{"formula": "tetragonal Cu2AgSbS4", "sg": "I-42m", "case": "substitutional strontium impurity at the silver site (Sr(Ag))", "xc": "HSE06 hybrid DFT", "(+/0) CTL above the VBM [eV]": 0.71, "(+/0) CTL below the CBM [eV]": 0.00}
{"formula": "NbSe2Cl2", "sg": "P-1", "case": "Cl vacancy, site 2i at 0.42 0.85 0.22, in the growth that favours it most", "xc": "r²SCAN+rVV10 with HSE06 band edges", "energy of defect formation with the Fermi level at the gap centre [eV]": 1.72}
{"formula": "tetragonal ordered Sr0.5Ca0.5Se", "sg": "P4/nmm", "case": "strontium on the calcium site (Sr(Ca)), at the allowed chemical potentials that minimize its formation energy", "xc": "r²SCAN+rVV10 with HSE06 band edges", "energy of defect formation with the Fermi level at the gap centre [eV]": -0.03}
{"formula": "monoclinic SnZr2S6", "sg": "C2/m", "xc": "mBEEF", "remark": "doubtful: it includes the strain energy of another functional's geometry", "formation energy per atom [eV atom⁻¹]": -1.25}
{"formula": "cubic Ba16O15F", "sg": "Im-3m", "xc": "r²SCAN0", "cell volume per atom [Å³ per atom]": 21.0}
{"formula": "PdAuGe2", "sg": "P21/m", "xc": "r2SCAN meta-GGA", "Pd-4d N(E_F) per eV per Pd atom": 0.17, "Au-5d N(E_F) per eV per Au atom": 0.094, "Ge-4s N(E_F) per eV per Ge atom": 0.071, "Ge-4p N(E_F) per eV per Ge atom": 0.31}
{"formula": "monoclinic ordered K1.5Na0.5SeO4", "sg": "C2/c", "xc": "r2SCAN meta-GGA", "conduction-band effective mass 5° off the bc-plane normal [m_0]": 0.56, "effective mass of electrons along the crystallographic b axis [m_0]": 0.57, "electron mass 5° off the c-axis [m_0]": 0.63}
{"formula": "monoclinic NaC6(010) surface", "sg": "P2/m", "xc": "r2SCAN meta-GGA", "surface energy per unit area [J m-2]": 0.11}
{"formula": "tetragonal ordered CuIn0.5Al0.5S2", "sg": "I-4", "xc": "full matrix elements in PBEsol, on HSE06's bands", "electron mobility calculated with full electron–phonon matrix elements [cm²/Vs]": 580}
{"formula": "Ag8GeS6", "sg": "Pna21", "case": "Fe on Ge's site", "xc": "HSE06 hybrid DFT", "(0/-) CTL above the VBM [eV]": 0.24, "(0/-) CTL below the CBM [eV]": 1.29}
{"formula": "rhombohedral K2PtI6O18", "sg": "R-3", "case": "mobile electrons", "xc": "r²SCAN with spin–orbit coupling", "remark": "The electrons are so heavy that they may hop rather than move in bands, which the calculation assumes", "thermopower S with 1e+18 carriers/cm³ at 300 K [μV/K]": -760, "thermopower S with 1e+19 carriers/cm³ at 300 K [μV/K]": -562, "thermopower S with 1e+20 carriers/cm³ at 300 K [μV/K]": -364, "thermopower S with 1e+21 carriers/cm³ at 300 K [μV/K]": -164}
{"formula": "SiO2(001) (P4_12_12) grown on Cr2O3(10-11) (R-3c), coincidence cell 2", "xc": "r²SCAN+rVV10", "ideal work of separation (W_sep) [J m-2]": 2.90, "d_min (film–substrate) [Å]": 1.63, "interfacial dipole energy [eV]": 3.12}
{"formula": "La4AlGe", "sg": "F-43m", "xc": "r2SCAN meta-GGA", "number of electrons in occupied 4s states per Ge atom": 1.3, "band center ε_4s − E_F of occupied Ge states [eV]": -7.94, "number of electrons in occupied 4p states per Ge atom": 2.9, "band center ε_4p − E_F of occupied Ge states [eV]": -1.84}
{"formula": "BaNdFe2O5", "sg": "P4/mmm", "xc": "HSE06 hybrid DFT", "remark": "4f levels left out", "calculated band gap E_g [eV]": 1.51}
{"formula": "hcp Zn", "xc": "HSE06 hybrid DFT", "rigidity modulus μ of the isotropic aggregate [GPa]": 46.6, "tensile modulus (isotropic) [GPa]": 113, "isotropic Poisson's ratio": 0.217, "c11 [GPa]": 190, "c12 [GPa]": 37.0, "c13 [GPa]": 42.8, "expt.": "shear modulus 41.9 GPa (hcp, polycrystal, 293 K), Young's modulus 105 GPa (298 K), Poisson's ratio 0.25 (rolled), C11 161 GPa (hcp), C12 36.4 GPa (single crystal, 300 K), C13 48.2 GPa (hexagonal, single crystal, 298 K)"}
{"formula": "cubic ordered Cd0.25Zn0.75S", "sg": "P-43m", "xc": "GW (G0W0 from r²SCAN)", "calculated lowest direct bandgap [eV]": 3.21, "VBM quasiparticle weight Z": 0.78, "quasiparticle renormalization factor Z at the CBM": 0.81, "calculated electronic band gap E_g with SOC included [eV]": 3.20, "calculated E_g^dir (with SOC) [eV]": 3.20, "expt.": "Cd0.25Zn0.75S (alloy, P63mc): band gap 3.2 eV (film, optical absorption)"}